Computed values

When GaCrSnO6 [P42nm] is calculated with r2SCAN+U (remark: without LO-TO splitting), the highest phonon wavenumber at q = 0 (without LO–TO splitting) is 774 cm⁻¹.

We ran HISS on ScHfMo4 [F-43m] (remark: without LO-TO splitting) and found that its highest phonon wavenumber at q = 0 (without LO–TO splitting) is 314 cm⁻¹.

We ran DFT-PBEsol on K2HfTeO6 [Fm-3m] (remark: without LO-TO splitting) and found that its highest phonon wavenumber at q = 0 (without LO–TO splitting) is 828 cm⁻¹.

When CoSi [Pnma] (+2.4% biaxial strain parallel to (001)) is calculated with DFT-r2SCAN (remark: without LO-TO splitting), the highest phonon wavenumber at q = 0 (without LO–TO splitting) is 428 cm⁻¹. Experimentally, unstrained CoSi (P213) has a highest zone-centre phonon of 420 cm⁻¹ (single crystal, infrared reflectivity).

We ran DFT-r2SCAN on Te2SeSO8 [Cm] (+1% biaxial strain parallel to (010)) (remark: without LO-TO splitting) and found that its highest phonon wavenumber at q = 0 (without LO–TO splitting) is 970 cm⁻¹.

We ran DFT-r2SCAN on Zn4V2O9 [P21] (remark: without LO-TO splitting) and found that its highest phonon wavenumber at q = 0 (without LO–TO splitting) is 971 cm⁻¹.

We ran r2SCAN0 on fergusonite DyNbO4 (remark: without LO-TO splitting) and found that its highest phonon wavenumber at q = 0 (without LO–TO splitting) is 846 cm⁻¹.

We ran DFT-r2SCAN on Cu2ZrTe3 [C2/m] (remark: without LO-TO splitting) and found that its highest phonon wavenumber at q = 0 (without LO–TO splitting) is 237 cm⁻¹.

We ran SevenNet-l3i5 (machine-learned potential) on WAg2Cu [P4/mmm] (remark: without LO-TO splitting) and found that its highest phonon wavenumber at q = 0 (without LO–TO splitting) is 228 cm⁻¹.

When M-type LuTaO4 (uniaxial ε_[001] = -1.5%, ε_⊥ = 0) is calculated with DFT-PBEsol (remark: without LO-TO splitting), the highest phonon wavenumber at q = 0 (without LO–TO splitting) is 820 cm⁻¹.

When Au5Sn [R32] (pressurized to 15 GPa) is calculated with DFT-r2SCAN (remark: without LO-TO splitting), the highest phonon wavenumber at q = 0 (without LO–TO splitting) is 170 cm⁻¹.

We ran DFT-r2SCAN on Li5AuO4 [C2/m] (remark: without LO-TO splitting) and found that its highest phonon wavenumber at q = 0 (without LO–TO splitting) is 643 cm⁻¹.

When Ti4O [Pm-3m] (fixed Zr4O cell) is calculated with DFT-HSE06 (remark: without LO-TO splitting), the highest phonon wavenumber at q = 0 (without LO–TO splitting) is 275 cm⁻¹.

When NiAg2In [I4/mmm] is calculated with HISS (remark: without LO-TO splitting), the highest phonon wavenumber at q = 0 (without LO–TO splitting) is 182 cm⁻¹.

We ran DFT-r2SCAN on β-Sn2P2O7 [P-1] (remark: without LO-TO splitting) and found that its highest phonon wavenumber at q = 0 (without LO–TO splitting) is 1188 cm⁻¹.

We ran SevenNet-l3i5 (machine-learned potential) on Hf2Ta3WC6 [P-3m1] (remark: without LO-TO splitting) and found that its highest phonon wavenumber at q = 0 (without LO–TO splitting) is 675 cm⁻¹.